| Formula | Space group | Case | Theory | Result | experiment |
|---|---|---|---|---|---|
| WSSe | P-3m1 | -2% biaxial strain parallel to (0001) | GFN1-xTB (tight binding) | V/N 17.3 Å³ per atom | - |
| Fe2BeSi | Fm-3m | - | GGA-PBE | magnetization M 0.28 μB/atom | - |
| CdThSe3 | Cmcm | - | r2SCAN, of the electrons alone, at long wavelengths | Δn 0.144; optical refractive index 2.988 | - |
| rutile GeO2 | - | -1.5% biaxial strain parallel to (001) | HSE06@PBE | calculated direct gap E_g,dir 3.582 eV | unstrained GeO2 (rutile, P42/mnm): band gap = 4.68 eV (10 K, optical absorption) |
| Pb2CdTe3 | P-3m1 | - | GGA-PBEsol | V/N 31.2 Å³ per atom | - |
| GaCrV2O6 | R3 | - | r2SCAN+U | max. atomic moment 2.36 μB; μ_0M_s 0.12 T; magnetic energy difference ΔE = E_other − E_FM (lowest-energy other order) -17 meV per magnetic atom | - |
| Ba4In2N | Cmmm | - | r²SCAN | V/N 34.9 Å³ per atom | - |
| Sr2ScRuO6 | P21/c | - | GGA-PBE | heat of formation -2.48 eV atom⁻¹ | - |
| antifluorite Li2O | - | under 4 GPa pressure | rigid-ion Morse (force field) | V/N 8.0 Å³ per atom | Li2O (Fm-3m) at ambient pressure: volume = 8.22 Å³/atom (diffraction) |
| CaCu3V4O12 | Im-3 | double counting: fixed, kelvin: 600 | PBEsol+DMFT at 600 K with a fixed double counting | proportion of states on the magnetic ions at the poorer edge of the DMFT band gap, defined as 0 if the gap is absent or set by a broad band 0.0 % | - |
| ordered AlAs0.25P0.75 | P-43m | - | PET-OMAD-S (machine-learned potential) | G_H 40.53 GPa; VRH Young's modulus 103.7 GPa; largest normal-mode wavenumber at the simulation cell's Brillouin-zone center 419.9 cm⁻¹; enthalpy of mixing ΔH_mix from the F-43m end members AlAs and AlP 4.045 meV per atom; Voigt-Reuss-Hill Poisson ratio ν_VRH 0.280; Vickers hardness (empirical model) 6.119 GPa | - |
| NaLi2AlH6 | R3 | - | r²SCAN | ρ_calc 1.26 g/cm³; formation energy ΔE_cp relative to the most competing phases 21 meV per atom; cohesive energy 2.48 eV atom⁻¹ | - |
| WCoP | P-62m | - | GGA-PBE | heat of formation -0.45 eV atom⁻¹ | - |
| BaGeSb | Cmcm | - | r2SCAN+rVV10 | ρ_calc 5.71 g/cm³; formation energy ΔE_cp relative to the most competing phases 161 meV per atom; cohesive energy 3.68 eV atom⁻¹; density of states at the Fermi level 0.68 per eV per atom | - |
| Al2AsP | P-4m2 | - | PET-OMAD-S (machine-learned potential) | G_H 38.58 GPa; VRH Young's modulus 98.98 GPa; largest normal-mode wavenumber at the simulation cell's Brillouin-zone center 408.8 cm⁻¹; enthalpy of mixing ΔH_mix from the F-43m end members AlAs and AlP 5.138 meV per atom; Voigt-Reuss-Hill Poisson ratio ν_VRH 0.283; polycrystalline longitudinal elastic wave velocity v_l 6.443 km s⁻¹ | - |
| RbIO2F2 | Pca21 | - | r2SCAN+rVV10 | V/N 18.0 Å³ per atom | - |
| RbN3 | R-3m | - | r2SCAN+rVV10 | V/N 22.9 Å³ per atom | - |
| AlB2P2As | I-4m2 | +1% strain applied along the [001] axis | HSE06@PBE | calculated direct gap E_g,dir 1.471 eV | - |
| Mn2(BF4)F3 | C2 | - | r2SCAN+U+rVV10 | heat of formation -2.97 eV atom⁻¹ | - |
| LiAgTe | F-43m | - | r2SCAN with spin-orbit coupling | CB-edge spin splitting Δ_c from r2SCAN 0.000 meV; spin splitting at the top of the valence band with the r2SCAN meta-GGA 3 meV; Δ_SO (r2SCAN+SOC) 0.589 eV; linear-in-k spin-splitting parameter of the conduction band edge from r²SCAN 0.00 eV Å; valley splitting energy at the top of the valence band with the r2SCAN meta-GGA 0.000 meV | - |
| Cs2InSbI6 | C2/m | - | r²SCAN | heat of formation -1.01 eV atom⁻¹ | - |
| WRe | Pm-3m | - | LDA | N(E) within ~0.2 eV of E_F 0.864 states/eV per atom | - |
| C3H4N2I | P-1 | - | HSE06 | calculated E_g^dir 3.47 eV | - |
| wolframite-type MnReO4 | P2/c | - | r²SCAN | ρ_calc 7.57 g/cm³; formation energy ΔE_cp relative to the most competing phases 42 meV per atom; cohesive energy 5.52 eV atom⁻¹ | - |
| SmAsS | Pnma | - | GGA-PBE | heat of formation -1.59 eV atom⁻¹ | - |
| ThO | Fm-3m | - | r²SCAN | V/N 16.4 Å³ per atom | - |
| RaCeN2 | P63/mmc | - | r²SCAN | V/N 19.3 Å³ per atom | - |
| Co2AsO6 | C2/m | - | r²SCAN | V/N 10.6 Å³ per atom | - |
| Ni3Be2Si3 | R3m | - | GGA-PBEsol | ρ_calc 5.07 g/cm³; density of states at the Fermi level 0.26 per eV per atom | - |
| Na4CaSb2 | R-3m | - | r2SCAN+rVV10 | V/N 28.1 Å³ per atom | - |
| L21 Co2ZnGe | - | - | r²SCAN | ρ_calc 9.22 g/cm³; cohesive energy 3.73 eV atom⁻¹; density of states at the Fermi level 0.34 per eV per atom | - |
| LiBaAs | P-6m2 | - | SevenNet-0 (machine-learned potential) | min. optical phonon freq. at Γ (imag. as negative) 36.92 cm⁻¹ | - |